{"formula": "barium sulfide", "sg": "P63/mmc, #194", "xc": "r2SCAN", "CBM effective mass [m₀]": 0.61}
{"formula": "C", "sg": "Fd-3m", "case": "+2% biaxial strain in the (001) plane", "xc": "PBEsol", "mass density [g/cm3]": 3.426, "mean nearest-neighbour distance [Å]": 1.558, "minimum first-shell distance around C [Å]": 1.558, "longest C bond length in the first coordination shell [Å]": 1.558, "strain component in the direction normal to (001) [%]": -0.522, "experiment": "unstrained C (diamond, Fd-3m): density 3.51 g/cm³ (type IIa)"}
{"formula": "2H-aluminum nitride", "xc": "LAK", "CBM effective mass [m₀]": 0.32}
{"formula": "BGaPSb", "sg": "P3m1, #156", "case": "+1% biaxial strain in the (0001) plane", "xc": "PBEsol", "calculated VBM–CBM gap [eV]": 0.59}
{"formula": "rhombohedral bismuth triiodide", "xc": "DD-r2SCANH with spin-orbit coupling", "energy by which the lowest direct gap exceeds the band gap with the DD-r2SCANH functional [eV]": 0.09}
{"formula": "lutetia", "sg": "Pbcn, #60", "case": "temperature: 300", "xc": "Boltzmann equation in PET-MAD, on a structure that the potential relaxed and DFT didn't", "average lattice thermal conductivity at 300 K from the Boltzmann transport equation with a machine-learned potential [W/(m·K)]": 9.10, "κL along the highest-κL direction (BTE, MLIP, 300 K) [W/(m·K)]": 9.70, "lattice contribution to the thermal conductivity at 300 K, minimized over direction (Boltzmann equation, ML interatomic potential) [W/(m·K)]": 8.19, "ratio of largest to smallest principal lattice thermal conductivity at 300 K from the phonon Boltzmann equation with a machine-learnt potential": 1.18, "orientation-averaged phonon thermal conductivity at 300 K excluding phonon-isotope scattering (BTE with MLIP force constants) [W/(m·K)]": 9.10, "mean frequency-normalised phonon linewidth at 300 K from MLIP-based Boltzmann transport [%]": 2.1, "experiment": "Lu2O3 (Ia-3): thermal conductivity 12.6 W/(m K) (single crystal, undoped)"}
{"formula": "Ge2LiO6Sb", "sg": "C2/c, #15", "xc": "the Bethe-Salpeter equation (on r2SCAN's bands)", "S1 exciton binding energy (BSE) [eV]": 0.517, "first bright exciton energy above S1 [meV]": 10, "offset above S1 of the lowest singlet exciton that is not optically dark [meV]": 10, "total oscillator strength of the lowest bright exciton [per nm³]": 1.11, "oscillator strength of the first bright exciton along its strongest polarization direction [per nm³]": 3.3, "exciton singlet–triplet splitting [meV]": 476.2}
{"formula": "RbFeZnAs2", "sg": "Cmme", "xc": "r2SCAN+rVV10", "magnetization M [μB/atom]": 0.00}
{"formula": "MoTaW", "sg": "P3m1, #156", "xc": "r2SCAN", "basal-plane ρλ [10⁻¹⁶ Ω m²]": 9.468, "product of resistivity and electron mean free path along the c direction [10⁻¹⁶ Ω m²]": 8.344}
{"formula": "Y2ScInN4", "sg": "P2/m", "xc": "PBEsol", "minimum optical phonon frequency ω_min at the Γ point (imaginary modes negative) [cm⁻¹]": 102.8}
{"formula": "S4SnTl4", "sg": "P-421c, #114", "xc": "r2SCAN", "atomic volume [Å³ per atom]": 31.4, "experiment": "S4SnTl4 (P21/c): volume 28.52 Å³/atom (293 K, diffraction)"}
{"formula": "Nd2O3", "sg": "P-3m1", "xc": "r2SCAN", "bulk modulus B [GPa]": 135, "experiment": "bulk modulus 136 GPa (powder, high-pressure equation of state)"}
{"formula": "FSbSe2Sr", "sg": "P4/nmm, #129", "xc": "r2SCAN+rVV10", "E_f [eV per atom]": -1.92}
{"formula": "B6Co20Ti3", "sg": "Fm-3m, #225", "xc": "r2SCAN", "mass density [g/cm3]": 8.05, "energy relative to the most stable decomposition products [meV atom⁻¹]": 77, "cohesive energy per atom [eV per atom]": 5.29, "DOS(EF) [per eV per atom]": 0.58}
{"formula": "CdTi2Cl6", "sg": "C2", "xc": "r2SCAN+U+rVV10", "calculated direct gap Eg^dir [eV]": 1.73}
{"formula": "Be2CuGaS4", "sg": "I-4, #82", "xc": "r2SCAN", "static εr": 8.4}